LuBiO$_3$ (space group R3c) by r²SCANh → computed band gap 4.25 eV
NbRhGe (space group F-43m), As incorporated on the Ge sublattice, under the most favorable growth conditions for the defect by r²SCAN with HSE06 band edges (remark: further charges may be stable) → formation energy with Fermi level in mid gap -0.22 eV
CaMn$_2$O$_6$ (space group C2/m) by r²SCAN+U → elastic constant (C44) 50.4 GPa, elastic constant (C55) 48.2 GPa, elastic constant (C66) 78.0 GPa, elastic constant (C15) -30.1 GPa, elastic constant (C25) 5.4 GPa, elastic constant (C35) -1.6 GPa
I-42d AgAlS2(101) on I4/mmm La2O2Te(103), fit 2 by r²SCAN+rVV10 → work of separation 0.786 J/m², shortest distance across 1.75 Å, interface dipole 1.42 eV
gallium antimonide (space group R-3m) by BEEF-vdW → volume 31.0 Å³/atom
La$_2$Ni$_2$O$_5$ (space group P4$_2$/m) by r²SCAN0 → computed band gap 4.64 eV
NaLiPdSe2 (space group Cmc21) by r2SCAN → field gradient Vzz (Na) -0.095 ×10²¹ V/m², field gradient's asymmetry (Na) 0.04, quadrupole coupling size (Na) 0.238 MHz, highest NQR line (Na) 0.119 MHz, field gradient Vzz (Li) -0.086 ×10²¹ V/m², field gradient's asymmetry (Li) 0.12
zinc oxide (space group I4/m), (110)-oriented surface, 11.6 Å thick layer by WC → surface ionization energy 5.85 eV; vs observed: ZnO (P63mc): surface ionisation energy = 7.3 eV (n-type, depends on adsorbed gases)
LiSn$_3$Sb(PO$_4$)$_6$ (space group R3) by r2SCAN → computed least direct gap 4.35 eV, computed band gap with spin-orbit coupling 4.36 eV
C30H36B2O4 (space group P-1) by r²SCAN with spin–orbit coupling → valence spin splitting 0.00 meV, valence spin splitting coefficient α 0.00 eV Å, conduction spin splitting 0.00 meV, conduction spin splitting coefficient α 0.00 eV Å
RbGaBr$_3$ (space group C2/m) by LDA → volume 33.0 Å³/atom
SrHgF$_6$ (space group R-3m) by r2SCAN → electron density of states mass 14 m_e, effective density of conduction states at 300 K 1.3e+21 per cm³, distance to the next conduction band of its spin 0.00 eV, hole mass 1.7 m_e, hole density of states mass 11 m_e, effective density of valence states at 300 K 9.5e+20 per cm³
C$_{14}$H$_{22}$Cl$_2$Cu$_2$N$_4$O$_2$ (space group P-1) by PET-OMat-S+D3(BJ) (machine-learned potential) → lowest optical phonon at the zone centre (negative if imaginary) 34.92 cm⁻¹
TaNO (space group C2/m), -4.5% uniaxial strain along [001] by HSE06 → computed band gap 3.44 eV; vs observed: unstrained TaNO (C2/m): optical gap = 2.15 eV (roughly, at an unstated temperature)
LaIr$_2$SnSb (space group P4/nmm) by r2SCAN → mean Bader basin volume (La) 21.7 Å³, mean Bader basin volume (Ir) 24.0 Å³, mean Bader basin volume (Sn) 18.7 Å³, mean Bader basin volume (Sb) 20.1 Å³
HfNbTe4 (space group P-3m1) by r²SCAN+rVV10 → bulk modulus 30 GPa